DFT results

According to DFT (PBEsol), Zr3Nb3N4 (R32) has a lowest optical phonon at the zone centre (negative if imaginary) of 152.8 cm⁻¹, a resistivity from phonons at 300 K (in the basal plane) of 94.63 μΩ cm, a resistivity from phonons at 300 K (along c) of 135.5 μΩ cm, an electron-phonon coupling constant λ of 0.813 and an electrons' mean free path at 300 K of 1.893 nm.

According to DFT (r2SCAN), Ni₂PtCu₄Al₃ (P3m1) (at p = 8 GPa) has a volume of 13 Å³ per atom.

At the DFT (PBEsol) level, V₆Mo₃MnCr₂ (Cmmm) shows a lowest optical phonon at the zone centre (negative if imaginary) of 154.1 cm⁻¹.

At the DFT (r2SCAN) level, CaMgAu₂Ga (I4̄m2) shows a mean Bader basin volume (Ca) of 14.6 Å³, a mean Bader basin volume (Mg) of 6.3 Å³, a mean Bader basin volume (Au) of 32.4 Å³ and a mean Bader basin volume (Ga) of 19.8 Å³.

According to DFT (r2SCAN), Cs2CaTa2O7 (I4/mmm) has an energy above hull of 28 meV/atom, a cohesive energy of 6.19 eV/atom, a density of 6.73 g/cm³ and a formation energy with spin-orbit coupling of -2.919 eV/atom.

At the r²SCAN+rVV10 level, TiS5 (Cmcm) shows an absorption of a small sphere in water (400 to 700 nm) of 11 μm²/μm³ and an absorption of a small sphere in water (700 to 1350 nm) of 2.8 μm²/μm³.

According to DFT (r2SCAN), NbO (Pm3̄m) has a nearest neighbours (Nb–O) of 2.11 Å.

At the r²SCAN+rVV10 with HSE06 band edges level, AgGaS₂(101) [I4̄2d]/MgO(100) [Fm3̄m] shows a valence offset (film less substrate) of 2.37 eV and a conduction offset (film less substrate) of -2.05 eV.

According to DFT (r2SCAN), a random substitutional alloy of (In₀.₈₉₆La₀.₁₀₄)₂O₃ (Ia3̄) has a mean nearest neighbour distances (In–O) of 2.20 Å and a mean nearest neighbour distances (La–O) of 2.38 Å.

According to LAK, ScSn3C3N (Pm) has a theoretical smallest direct gap of 2.143 eV.

According to DFT (LDA), Ca₂SnSe₂S (Imm2) has a transverse speed of sound in a polycrystal of 2.811 km/s and an elastic Debye temperature of 320.8 K.

According to phonons alone in PBEsol, with the spins held in order, at 300 K, MnIr₈ (I4/mmm) has a phonon-limited mean free path of electrons at 300 K of 6.5 nm and a phonon-limited resistivity at 300 K of 11.67 μΩ cm.

According to r²SCAN+U+rVV10, CoMoTeO₆ (P2₁2₁2) has a largest spin moment within a sphere of 2.61 μB, a mean spin splitting in the top 1 eV of filled states of 0.028 eV, a mean spin splitting in the bottom 1 eV of empty states of 0.015 eV and a best other order less best altermagnet of 0.0 meV per magnetic atom. In the lab, it shows an ordered moment of 3.59 μB (for Co, 2 K, powder neutron diffraction).

According to r²SCAN+rVV10, AuGaTe (P21/c) has a hole mass (at 12° from a) of 0.11 m_e, a hole mass (along b) of 0.41 m_e and a hole mass (at 12° from the normal to the ab plane) of 1.5 m_e.

At the DFT (r2SCAN) level, Sc₅GeS₅ (C2/m) shows a permittivity at 633 nm (ε1) of 6.0 and a permittivity at 633 nm (ε2) of 7.2.

At the DFT (r2SCAN) level, CaCu2SiSe4 (I-42m) (remark: signs depend on the cell's orientation) shows a Pockels coefficient (r41) of 2.68 pm/V and a Pockels coefficient (r63) of 1.31 pm/V.